At the r2SCAN level, orthorhombic Ba3Pt2Au3 intermetallic in Cmcm shows an interband ε2 (0.5 eV) of 28, an interband ε2 (0.75 eV) of 26, an interband ε2 (1 eV) of 17, an interband ε2 (1.25 eV) of 13, an interband ε2 (1.5 eV) of 15 and an interband ε2 (2 eV) of 11.
According to r2SCAN+U, tetragonal francium nickel fluoride (Fr2NiF4) in I4/mmm has a Neel temperature of 54 K, a mean field temperature of 133 K, a Curie Weiss temperature of -136 K, a magnon bandwidth of 34 meV and a fastest magnon speed of 16 km/s.
According to r2SCAN, orthorhombic La2Ni2Zn intermetallic in Immm has a nearest neighbours (Ni–Zn) of 2.59 Å and a nearest neighbours (La–Ni) of 2.89 Å.
At the r2SCAN level, tetragonal Ta2Cr3 intermetallic in I4/mmm shows a density of states within about 0.2 eV of the Fermi level of 0.692 states/eV per atom.
At the r2SCAN level, tetragonal NbIr4Al5 intermetallic in P4/mmm shows a mean Bader charge (Nb) of 0.01 e, a mean Bader charge (Ir) of -2.42 e and a mean Bader charge (Al) of 1.93 e.
At the r2SCAN+rVV10 level, triclinic C16H12FNO3 in P-1 shows an energy above hull of 240 meV/atom, a cohesive energy of 5.26 eV/atom and a density of 1.52 g/cm³.
At the PBEsol level, tetragonal LaAuZn3 intermetallic in I4mm shows a resistivity times mean free path, ρλ (along c) of 14.68 10⁻¹⁶ Ω m².
At the derived from AMSET without the carriers' screening of phonons (r2SCAN's bands fitted to HSE06's, with spin-orbit coupling), and from the phonons' Boltzmann equation (r2SCAN) level, olivine-type Mg2GeSe4 shows a peak figure of merit with holes at 900 K for the lattice scaled from 300 K of 0.29.
According to r2SCAN+rVV10 with HSE06 band edges, N on O's site in C16H6O8Pb2 in C2/m (site 8j at 0.2 0.19 0.79, in equilibrium with the phases into which the crystal would decompose) has a formation energy with Fermi level at valence band top (charge +1) of 3.27 eV, a formation energy with Fermi level at valence band top (charge 0) of 2.73 eV and a formation energy with Fermi level at valence band top (charge -1) of 4.17 eV.
At the vdW-DF2 level, L12 Fe3Ge ((001) in-plane biaxial strain of +3%) shows a net moment of 1.73 μB per atom. Experimentally, unstrained Fe3Ge (Pm-3m) has a net moment of 1.65 μB/atom (by magnetisation measurements).
At the r2SCAN with spin–orbit coupling level, holes in the valence band of monoclinic CdAg2SiTe3S in Cm (remark: The undoped crystal's own electrons and holes change the coefficient by 10 μV/K or more up to 10¹⁹ per cm³ at 900 K, and the second set's often at heavier doping and lower temperature too. Those values hang on the gap, and on giving electrons and holes the same relaxation time. r2SCAN usually makes a gap too narrow. HSE06 gives these bands a gap of 1.13 eV) shows a Seebeck coefficient at 300 K (doping 1e+18 per cm³) of 467 μV/K, a Seebeck coefficient at 300 K (doping 1e+19 per cm³) of 278 μV/K, a Seebeck coefficient at 300 K (doping 1e+20 per cm³) of 131 μV/K and a Seebeck coefficient at 300 K (doping 1e+21 per cm³) of 53 μV/K.
At the r2SCAN level, a small electron polaron in orthorhombic perovskite praseodymium indate (remark: no self-trapped carrier was found) shows a trapping energy of 0.00 eV.
At the r2SCAN+U level, monoclinic NiWO4 (nickel(II) tungstate) in C2/m shows an electrons per atom (filled shells, Ni 3d) of 8.2, a band centre from the valence band top (filled shells, Ni 3d) of -2.31 eV, an electrons per atom (filled shells, W 5d) of 3.1, a band centre from the valence band top (filled shells, W 5d) of -4.24 eV, an electrons per atom (filled shells, O 2p) of 4.9 and a band centre from the valence band top (filled shells, O 2p) of -2.87 eV.
According to r2SCAN, Sc2Zn17 in R-3m has a field gradient Vzz (Sc) of 0.13 ×10²¹ V/m², a field gradient's asymmetry (Sc) of 0.00, a quadrupole coupling size (Sc) of 0.678 MHz and a highest NQR line (Sc) of 0.145 MHz.
At the HSE06 level, Mo replacing Hf (site 1 of 3) in orthorhombic Hf5Zn intermetallic in Cmmm (substitution level 1/30) shows a density of states within about 0.4 eV of the Fermi level of 0.745 states/eV per atom.
At the r2SCAN level, Sr2Mg3In in R-3m shows a states at the Fermi level per eV per atom of its element (Sr 4d) of 0.93, a states at the Fermi level per eV per atom of its element (In 5s) of 0.043 and a states at the Fermi level per eV per atom of its element (In 5p) of 0.60.
According to r2SCAN+rVV10, orthorhombic AlInN2(010) [wurtzite (10-10)] with an orthorhombic AlGaN2(100) [wurtzite (11-20)] overlayer has a work of separation of 1.90 J/m², a shortest distance across of 1.60 Å and an interface dipole of -0.0427 eV.
According to r2SCAN+rVV10, monoclinic thallium copper plutonium telluride (Tl2Cu2PuTe4) in C2/m has a net moment of 0.00 μB per atom.
At the r2SCAN+rVV10 level, the (101) surface plane of tetragonal yttrium tin telluride (Y4SnTe3) in I4/mmm (outermost layer YTe, subsurface YSn) shows a work function of 3.11 eV.
According to r2SCAN, NiAlON in P4/nmm has a states at the Fermi level per eV per atom of its element (Ni 3d) of 0.31, a states at the Fermi level per eV per atom of its element (Al 3p) of 0.023, a states at the Fermi level per eV per atom of its element (O 2p) of 0.001 and a states at the Fermi level per eV per atom of its element (N 2p) of 0.24.
At the r2SCAN+rVV10 level, Rb2Mg2InBr7 in I4/mmm shows a band centre from the valence band top (filled shells, Br 4p) of -1.49 eV.
According to HSE06, ilmenite silver antimonate in R-3 has a theoretical band gap of 1.82 eV. When AgSbO3 (R-3) is measured, the band gap is 2.5 eV (ilmenite, ceramic, 300 K, spectroscopic ellipsometry).
At the r2SCAN with HSE06 band edges level, N on S's site in Mg4P6N12S in I-43m (in the growth that favours it most) shows a formation energy with Fermi level in mid gap of 0.63 eV.
According to r2SCAN, BaRu2Ga5 in Immm (-0.5% biaxial strain in the (001) plane) has a longest distance from Ga to its first shell of neighbours of 3.216 Å.